{"formula": "antiperovskite Fe4N", "observed": "Fe4N (P-43m): volume 10.89 Å³/atom (diffraction)", "xc": "HSE06+D3", "volume per atom [Å³ per atom]": 10.8}
{"formula": "Mg2GeO4", "sg": "Imma, No. 74", "case": "native Ge interstitial", "xc": "r2SCAN with HSE06 band edges", "remark": "further charges may be stable", "zero-phonon line for hole capture in charge state +2 [eV]": 3.05, "relaxation energy for hole capture in charge state +2 [eV]": 2.55}
{"formula": "LiMoO2(AsO4)", "sg": "P21, No. 4", "xc": "r²SCAN", "mean Bader charge on lithium atoms [e]": 0.92, "mean Bader charge on molybdenum atoms [e]": 2.84, "mean Bader charge on arsenic atoms [e]": 2.88, "mean Bader charge on oxygen atoms [e]": -1.11}
{"formula": "pyrochlore Gd2Ge2O7", "xc": "r2SCAN and HSE06", "low-frequency dielectric constant": 17.5}
{"formula": "La2NiSi", "sg": "P21/m", "xc": "r²SCAN", "formation energy from the elements [eV per atom]": -0.59}
{"formula": "Fe2P2O7", "sg": "C2/m, No. 12", "xc": "r2SCAN+U", "electron effective mass at 18° from the normal to the bc plane [m_e]": 12, "conduction-band effective mass along b [m_e]": 23, "effective electron mass at 18° to the c direction [m_e]": 31}
{"formula": "CeYGa3", "sg": "Cmcm", "xc": "r²SCAN", "Ga 4s orbital occupancy per atom": 1.0, "occupied Ga 4s band center relative to the Fermi level [eV]": -6.52, "Ga 4p orbital occupancy per atom": 2.3, "occupied Ga 4p band center relative to the Fermi level [eV]": -2.12}
{"formula": "NaAuC2", "sg": "P4/mmm, No. 123", "xc": "PBEsol", "calculated minimum vertical band gap [eV]": 1.101}
{"formula": "CoPd2S4", "sg": "Imma", "xc": "r²SCAN", "stiffness coefficient c44 [GPa]": 32.4, "stiffness coefficient c55 [GPa]": 36.3, "stiffness coefficient c66 [GPa]": 34.0}
{"formula": "Sc2Co4GaGe3", "sg": "P-4m2", "xc": "r²SCAN", "average Bader volume per Sc atom [Å3]": 11.3, "average Bader volume per Co atom [Å3]": 14.4, "average Bader volume per Ga atom [Å3]": 14.2, "average Bader volume per Ge atom [Å3]": 17.0}
{"formula": "Y4CuGa12", "sg": "Im-3m, No. 229", "xc": "r²SCAN", "400–700 nm absorption cross section per volume of a sphere in water in the small-particle limit [μm²/μm³]": 10, "700–1350 nm absorption cross section per volume of a sphere in water in the small-particle limit [μm²/μm³]": 3.0}
{"formula": "CsCu2AuS2", "sg": "C2/m, No. 12", "xc": "r2SCAN+rVV10 shifted to the HSE06 gap", "calculated absorption onset relative to the band gap [eV]": 0.55, "direct absorption edge (α = 10 μm⁻¹) [eV]": 2.99, "direct-transition absorption coefficient α(589 nm) [per μm]": 0.00, "ideal solar cell efficiency for a 0.5 μm thick absorber with direct absorption only [%]": 4.8}
{"formula": "Cd2NiPaO6", "sg": "C2/m, No. 12", "xc": "r2SCAN+U", "volume per atom [Å³ per atom]": 12.6}
{"formula": "ordered Ge0.5Sn0.5S0.5Te0.5", "sg": "P4/mmm, No. 123", "case": "P = 2 GPa", "xc": "PBEsol", "volume per atom [Å³ per atom]": 24.7}
{"formula": "ordered GaP0.4Sb0.6", "sg": "R3m, No. 160", "xc": "PET-OMAD-S (machine-learned potential)", "volume per atom [Å³ per atom]": 25.0}
{"formula": "YFeBN", "sg": "P4/nmm, No. 129", "xc": "r²SCAN", "unscreened Drude ħω_p [eV]": 3.24, "minimum unscreened plasma energy over polarizations [eV]": 1.93, "lowest bulk plasmon energy [eV]": 15.38, "solar absorptance αs (opaque) [%]": 54, "daylight transmittance of a 10 nm film [%]": 38, "hyperbolic window width [eV]": 0.16}